- CuSbSn (No. 216): PBEsol (remark: doubtful: the k-mesh, or the interpolation on it, may be too coarse) average linear thermal expansion coefficient at 300 K 17.44 ppm/K, macroscopic Grüneisen parameter at 300 K 2.162
- PtNbSe₄ (No. 10): GFN1-xTB (tight binding) incompressibility 67 GPa
- FePdTeO₆ (No. 102): r2SCAN+U occupation n_3d per Fe atom 5.6, centre of gravity of the occupied Fe 3d states with respect to the top of the valence band -6.87 eV, occupation n_4d per Pd atom 8.1, centre of gravity of the occupied Pd 4d states with respect to the top of the valence band -3.68 eV, occupation n_5s per Te atom 0.7, centre of gravity of the occupied Te 5s states with respect to the top of the valence band -11.25 eV
- PdGeTe (No. 198): r2SCAN (remark: metallic, and in good metals electrons carry most of the heat) bulk modulus divided by modulus of rigidity 2.26, P-wave velocity V_P 4.36 km/s, transverse sound velocity 2.30 km/s, average elastic wave velocity v_m 2.57 km/s, Debye temperature θ_D 277 K, minimum lattice thermal conductivity κ_min 0.65 W/(m K)
- SrGeSe₃ (No. 12): r2SCAN+rVV10 incompressibility 35 GPa
- W3CoGa2C (Fd-3m), (111) surface, slab: large: r2SCAN r²SCAN ΔE_ads(N) -1.47 eV
- Co₃Ni₂Rh (No. 70): r2SCAN + spin-orbit coupling spin part of the magnetisation 1.37 T
- InNpBr4 (C2/c): r2SCAN+rVV10 average volume per atom 35.9 Å³ per atom
- YMoO₄ (No. 15), (111̄) face, top layer half a layer of O, then Mo: r2SCAN+U γ_surf 1.13 J/m²
- Hf₂Sc₂IrNi₂Zn (No. 160), 4/4 SL: PBEsol N(E) within ~0.4 eV of E_F 0.715 states/eV per atom
- PtTiS₄ (No. 12): r2SCAN+rVV10 stiffness coefficient c44 32.3 GPa, stiffness coefficient c55 17.2 GPa, stiffness coefficient c66 25.9 GPa, stiffness coefficient c15 -4.2 GPa, stiffness coefficient c25 -8.3 GPa, stiffness coefficient c35 -25.2 GPa
- Sr₂Sn₃O₈ (No. 12): LAK average volume per atom 15.2 Å³ per atom
- ScMoC₂ (No. 8), spin-unpolarized: r2SCAN heat of formation -0.46 eV/atom
- I4₁/amd titanium dioxide (101)/P3₁21 germanium dioxide (101̄0) interface: r2SCAN+rVV10 with HSE06 band edges VBO (TiO₂ relative to GeO₂) 0.817 eV, CBO (TiO₂ relative to GeO₂) -1.02 eV
- BaTiTa₂O₈ (No. 164): r2SCAN heat of formation -3.12 eV/atom
- Sc3Ir3SiP2 (P-62m): revTPSS total magnetic moment per atom 0.00 μB per atom
- beta1-PdZn: r2SCAN unscreened plasma energy of the conduction electrons 7.46 eV, minimum unscreened plasma energy over polarizations 6.29 eV, Q_LSP (−ε′/ε″) at 633 nm 0.77, fraction of incident sunlight absorbed by an opaque specimen 30 %, visible light transmittance of a 10 nm film 42 %, energy width ΔE of the hyperbolic window 0.00 eV
- ScZr₂Au₃Al₃ (No. 38): MVS N(E) within ~0.2 eV of E_F 0.364 states/eV per atom
- PdSe2 (C2/c): HSE06 calculated energy band gap 0.70 eV [experimental value: PdSe2 (layered pentagonal, Pbca): band gap 0.5 eV (optical transmission and reflection)]
- K₂Pd₂US₄ (No. 12): r2SCAN Pd 4d PDOS at E_F (states/eV/Pd atom) 0.33, U 6d PDOS at E_F (states/eV/U atom) 0.060, U 5f PDOS at E_F (states/eV/U atom) 0.39, S 3p PDOS at E_F (states/eV/S atom) 0.12
- L21 LaAg₂In: HSE06 heat of formation -0.43 eV/atom
- SrLa2Si6 (P6/mmm): r2SCAN Im ε_inter at ħω = 0.5 eV 75, Im ε_inter at ħω = 0.75 eV 47, Im ε_inter at ħω = 1 eV 37, Im ε_inter at ħω = 1.25 eV 33, Im ε_inter at ħω = 1.5 eV 19, Im ε_inter at ħω = 2 eV 9.8
- Ni4PdPt3 (P4/mmm): r2SCAN mean net atomic charge of Ni from Bader analysis 0.39 e, mean net atomic charge of Pd from Bader analysis -0.24 e, mean net atomic charge of Pt from Bader analysis -0.45 e
- La₂Ag₂Sn (No. 127): r2SCAN smallest silver–silver separation d_min 2.74 Å, Ag–Sn nearest-neighbor distance 3.07 Å, La–Ag nearest-neighbor distance 3.11 Å